{"compound": "Fe₇Ga", "space_group": "No. 139", "system": "+3% equibiaxial strain in (110)", "method": "MACE-MPA-0 (machine-learned potential)", "lowest optical phonon at the zone centre (negative if imaginary) [cm⁻¹]": 140.4}
{"compound": "KRhS₂", "space_group": "No. 166", "method": "MACE-MPA-0 (machine-learned potential)", "lowest optical phonon at the zone centre (negative if imaginary) [cm⁻¹]": -69.51}
{"compound": "Ga2AlNSb2", "space_group": "P3m1", "method": "GGA-PBEsol", "lowest optical phonon at the zone centre (negative if imaginary) [cm⁻¹]": 37.58}
{"compound": "CaNiC", "space_group": "No. 131", "system": "using the CaNiN cell parameters", "method": "HSE12s", "lowest optical phonon at the zone centre (negative if imaginary) [cm⁻¹]": 108.9}
{"compound": "In₄GaSb₅", "space_group": "No. 44", "method": "PET-OMAD-S+D3(BJ) (machine-learned potential)", "lowest optical phonon at the zone centre (negative if imaginary) [cm⁻¹]": 35.97, "mean lattice thermal conductivity at 300 K [W/(m K)]": 6.826, "mean lattice thermal conductivity at 300 K with a single isotope of each element [W/(m K)]": 6.853}
{"compound": "NaLiV₂S₄", "space_group": "No. 164", "system": "using the NaLiTa₂S₄ cell parameters", "method": "GGA-PBEsol", "lowest optical phonon at the zone centre (negative if imaginary) [cm⁻¹]": 55.78}
{"compound": "Ga₄Al₂P₅Sb", "space_group": "No. 156", "system": "using the Ga₄Al₂As₅Sb cell parameters", "method": "PET-OMat-S (machine-learned potential)", "lowest optical phonon at the zone centre (negative if imaginary) [cm⁻¹]": 42.57}
{"compound": "Ti2MoZn", "space_group": "Fm-3m", "method": "GGA-PBEsol", "lowest optical phonon at the zone centre (negative if imaginary) [cm⁻¹]": 170.8, "electron-phonon coupling constant λ": 0.840, "electrons' mean free path at 300 K [nm]": 2.344}
{"compound": "TiTaWAl", "space_group": "No. 216", "method": "EAM (force field)", "lowest optical phonon at the zone centre (negative if imaginary) [cm⁻¹]": 123.8}
{"compound": "kesterite CZTSe", "space_group": "No. 82", "system": "P = 1.5 GPa", "expt.": "Cu2ZnSnSe4 (I-4): thermal conductivity = 3.75 W/(m K) (at slightly above 300 K, on a pressed powder)", "method": "GGA-PBEsol", "lowest optical phonon at the zone centre (negative if imaginary) [cm⁻¹]": 55.89, "mean lattice thermal conductivity at 300 K [W/(m K)]": 7.595, "lattice thermal conductivity across the c axis at 300 K [W/(m K)]": 7.630, "lattice thermal conductivity along the c axis at 300 K [W/(m K)]": 7.526, "mean lattice thermal conductivity at 300 K with a single isotope of each element [W/(m K)]": 7.720}
{"compound": "AgAl₂AsSe₂", "space_group": "No. 119", "method": "vdW-DF-C09", "lowest optical phonon at the zone centre (negative if imaginary) [cm⁻¹]": 39.78}
{"compound": "CoPtNi", "space_group": "Imm2", "method": "GGA-PBEsol", "lowest optical phonon at the zone centre (negative if imaginary) [cm⁻¹]": 148.5}
{"compound": "SrPtGe₃", "space_group": "No. 107", "system": "P = 5 GPa", "method": "HSE12", "lowest optical phonon at the zone centre (negative if imaginary) [cm⁻¹]": 100.0}
{"compound": "LaCoNiAs₂", "space_group": "No. 119", "system": "-1% axial strain in the [001] direction", "method": "HSE", "remark": "doubtful", "lowest optical phonon at the zone centre (negative if imaginary) [cm⁻¹]": 92.89}
{"compound": "ZnCdN₁₂", "space_group": "No. 1", "method": "r²SCAN", "lowest optical phonon at the zone centre (negative if imaginary) [cm⁻¹]": 51.46, "mean electronic relative permittivity": 2.931, "long-wavelength refractive index (mean over directions)": 1.712}
{"compound": "Mg₅Ru₄In", "space_group": "No. 123", "method": "PET-OMat-S (machine-learned potential)", "lowest optical phonon at the zone centre (negative if imaginary) [cm⁻¹]": 48.51}